Computed values

compound; space group; functional; remark; B/G; longitudinal sound velocity [km s⁻¹]; vt [km s⁻¹]; vm [km s⁻¹]; Debye temperature [K]; minimal lattice thermal conductivity (k_min) [W/m·K]; measured
tetragonal Y5PS4; I4/m, tetragonal; r²SCAN; metallic, and in good metals electrons carry most of the heat; 1.78; 6.02; 3.41; 3.79; 406; 0.92; -
rhombohedral TaV3Se8; R-3m, rhombohedral; r2SCAN+rVV10; metallic, and in good metals electrons carry most of the heat; 2.05; 3.10; 1.68; 1.88; 200; 0.46; -
rhombohedral KBS2; R-3c, rhombohedral; r²SCAN; -; 2.85; 3.72; 1.82; 2.04; 208; 0.48; -
orthorhombic Cs2FeCrS4; Fddd, orthorhombic; r2SCAN+rVV10; -; 2.55; 2.97; 1.51; 1.69; 164; 0.35; -
trigonal Ba2NiC2; P-3m1, trigonal; r²SCAN; metallic, and in good metals electrons carry most of the heat; 2.49; 4.10; 2.10; 2.35; 247; 0.57; -
spinel ZnCr2S4; Fd-3m, cubic; r²SCAN; -; 2.04; 6.34; 3.45; 3.85; 439; 1.1; -
tetragonal Sr2Rh3IrGe4; P-4m2, tetragonal; r²SCAN; metallic, and in good metals electrons carry most of the heat; 1.48; 4.60; 2.74; 3.03; 338; 0.79; -
B1 AgBr; -; r²SCAN; -; 4.49; 3.02; 1.25; 1.42; 146; 0.37; longitudinal speed of sound 3.06 km/s (low temperature, LA phonon velocity near zone centre), Debye temperature 140 K (calorimetric, Debye fit near T = 0.3 theta)
NbNiSi; Pnma; r²SCAN; metallic, and in good metals electrons carry most of the heat; 2.13; 6.97; 3.75; 4.18; 524; 1.4; -
rhombohedral Hf5S8; R-3m, rhombohedral; r²SCAN; metallic, and in good metals electrons carry most of the heat; 1.55; 4.62; 2.72; 3.02; 329; 0.75; -
monoclinic Sr11Mg2Si10; C2/m, monoclinic; r²SCAN; metallic, and in good metals electrons carry most of the heat; 1.29; 5.17; 3.19; 3.52; 345; 0.70; -
hexagonal IrPtZn4Ge2; P-6m2, hexagonal; r²SCAN; metallic, and in good metals electrons carry most of the heat; 3.21; 4.36; 2.05; 2.30; 274; 0.75; -
hexagonal BaAs; P-6m2, hexagonal; r2SCAN+rVV10; -; 2.05; 3.46; 1.88; 2.10; 190; 0.37; -
orthorhombic AuScTe2; Amm2, orthorhombic; r2SCAN+rVV10; metallic, and in good metals electrons carry most of the heat; 1.99; 3.70; 2.03; 2.26; 230; 0.50; -
rhombohedral Sr3Pd7In2; R-3m, rhombohedral; r²SCAN; metallic, and in good metals electrons carry most of the heat; 2.51; 4.03; 2.05; 2.30; 249; 0.60; -
orthorhombic BaSrGa3; Cmcm, orthorhombic; r²SCAN; metallic, and in good metals electrons carry most of the heat; 1.63; 3.32; 1.93; 2.14; 206; 0.42; -
Ni2VTe2Se; P21/m; r2SCAN+rVV10; metallic, and in good metals electrons carry most of the heat; 1.76; 2.93; 1.67; 1.85; 199; 0.45; -
Ba2SiTe4; P21/m; r2SCAN+rVV10; -; 2.22; 2.85; 1.51; 1.69; 151; 0.29; -
triclinic C14H18F2N6O6; P-1, triclinic; r2SCAN+rVV10; -; 2.35; 4.18; 2.18; 2.43; 352; 1.1; -
tetragonal Sc2TiAgN; P4/mmm, tetragonal; r²SCAN; metallic, and in good metals electrons carry most of the heat; 1.50; 6.69; 3.97; 4.40; 518; 1.3; -
orthorhombic Ca4Cu3Al; Pmm2, orthorhombic; r²SCAN; metallic, and in good metals electrons carry most of the heat; 2.27; 4.35; 2.29; 2.56; 261; 0.58; -
BaTeO4; P21/c; r²SCAN; -; 1.97; 4.19; 2.31; 2.57; 298; 0.74; -
orthorhombic PtAu3Zn8; Fmmm, orthorhombic; r²SCAN; metallic, and in good metals electrons carry most of the heat; 5.81; 2.92; 1.09; 1.24; 143; 0.43; -
monoclinic Sr2Fe(CO3)F5; P21/c, monoclinic; r2SCAN+U; -; 2.41; 4.85; 2.50; 2.80; 351; 0.97; -
tetragonal Sc4TiZn5; P4/mmm, tetragonal; r²SCAN; metallic, and in good metals electrons carry most of the heat; 1.72; 5.48; 3.13; 3.48; 397; 0.96; -
Mg2Hf2Rh3; R-3m; r²SCAN; metallic, and in good metals electrons carry most of the heat; 2.44; 4.36; 2.24; 2.51; 285; 0.71; -
rhombohedral Y3Ni2Ir7; R-3m, rhombohedral; r²SCAN; metallic, and in good metals electrons carry most of the heat; 2.76; 4.76; 2.35; 2.64; 307; 0.81; -
trigonal InRhIrO6; P-31c, trigonal; r²SCAN; metallic, and in good metals electrons carry most of the heat; 2.71; 5.73; 2.85; 3.20; 422; 1.2; -
orthorhombic SrRuO3; Cmmm, orthorhombic; r²SCAN; metallic, and in good metals electrons carry most of the heat; 2.09; 6.23; 3.37; 3.76; 488; 1.4; SrRuO3 (Pnma): longitudinal speed of sound 6.31 km/s (at 97% of the theoretical density, at room temperature, by ultrasonic pulse-echo, on a sintered polycrystal), transverse speed of sound 3.08 km/s (at 97% of the theoretical density, at room temperature, by ultrasonic pulse-echo, on a sintered polycrystal), Debye temperature 448 K (polycrystal, from elastic constants, speeds of sound)
monoclinic BaCuSbSe3; P21/m, monoclinic; r2SCAN+rVV10; -; 1.81; 3.74; 2.11; 2.35; 234; 0.49; -
tetragonal CaIrPN; P4/nmm, tetragonal; r²SCAN; metallic, and in good metals electrons carry most of the heat; 1.76; 6.04; 3.43; 3.81; 459; 1.2; -